| compound | symmetry | case | method | remark | result | expt. |
|---|---|---|---|---|---|---|
| Rb3Ce2PuS6 | C2/m | - | r²SCAN+rVV10 | - | net moment 0.6 μB/atom | - |
| WRuCu | I4mm | - | r²SCAN+rVV10 | - | volume 14 Å³/atom | - |
| WPt12In3 | P4/mmm | - | r²SCAN | - | states at the Fermi level per eV per atom of its element (W 5d) 1.16; states at the Fermi level per eV per atom of its element (Pt 5d) 0.51; states at the Fermi level per eV per atom of its element (In 5s) 0.047; states at the Fermi level per eV per atom of its element (In 5p) 0.091 | - |
| cubic perovskite BaMoO3 | - | ε_[111] = -2%, uniaxial | PET-OMAD-S (machine-learned potential) | - | lowest optical phonon at the zone centre (negative if imaginary) 132.9 cm⁻¹ | - |
| Sc3CuGa3 | C2/m | - | r²SCAN | - | plasma frequency 2.52 eV; rms Fermi velocity 2.69 ×10⁵ m/s; resistivity times mean free path 23.3 ×10⁻¹⁶ Ω m²; lowest plasma frequency 1.93 eV; highest plasma frequency 3.05 eV; resistivity times mean free path along best axis 18.2 ×10⁻¹⁶ Ω m² | - |
| Fm-3m PbF2(111) on P63/mmc MoTe2(0001) | - | - | r²SCAN+rVV10 | - | work of separation 0.289 J/m²; shortest distance across 3.20 Å; interface dipole 0.0927 eV | - |
| Mn3Co20B6 | Fm-3m | temperature: 600 K | r²SCAN | - | cubic forces at classical thermal displacements percent of harmonic 22; four phonon percent of heat carrying phonons scattering 6; tunnelling percent of conductivity 12 | - |
| Ba2AlAsSe5 | Pnma | - | r²SCAN+rVV10 | - | energy of formation -1.5 eV/atom | - |
| NbIr3Al2 | P4/mmm | - | r²SCAN | - | mean Bader basin volume (Nb) 12.8 Å³; mean Bader basin volume (Ir) 21.4 Å³; mean Bader basin volume (Al) 4.1 Å³ | - |
| Ca6Ge2O | Fm-3m | - | r²SCAN | - | electrons per atom (filled shells, Ge 4s) 1.7; band centre from the valence band top (filled shells, Ge 4s) -7.53 eV; electrons per atom (filled shells, Ge 4p) 4.4; band centre from the valence band top (filled shells, Ge 4p) -1.32 eV; electrons per atom (filled shells, O 2p) 5.4; band centre from the valence band top (filled shells, O 2p) -5.24 eV | - |
| C8H16Ba2O14 | P-1 | - | r²SCAN+rVV10 and r²SCAN | - | strongest infrared line 3550 cm-1; strongest infrared line's intensity 3620 km/mol; total infrared intensity 27812 km/mol; highest polar longitudinal frequency 3599 cm-1 | - |
| K2Cd2PoO6 | C2/m | - | r²SCAN | - | mean electron mass 0.53 m_e | - |
| ordered AgTe0.5S0.5 | Cmc21 | (100) surface, 11.1 Å slab | HSE06 | - | surface electron affinity 4.2 eV | - |
| Ti2SnSe6 | P-31m | at a pressure of 0.5 GPa | PBEsol+DMFT | - | largest lasting moment of a d shell in the paramagnet 0.049 μB; largest instantaneous moment of a d shell 1.449 μB; mass enhancement of the quasiparticles 1.061 | - |
| Bi2Fe4O9 | Pbam | - | PBE+D3 | D3 may have made this false | spin moment of Fe 3.52 μB; spin moment of O 0.17 μB | ordered moment = 3.52 μB (single crystal, for Fe, 15 K, single-crystal neutron diffraction) |
| monoclinic double perovskite Sr2CaMoO6 | - | - | HSE06 | - | theoretical least direct gap 3.84 eV | band gap = 2.7 eV (powder, diffuse reflectance) |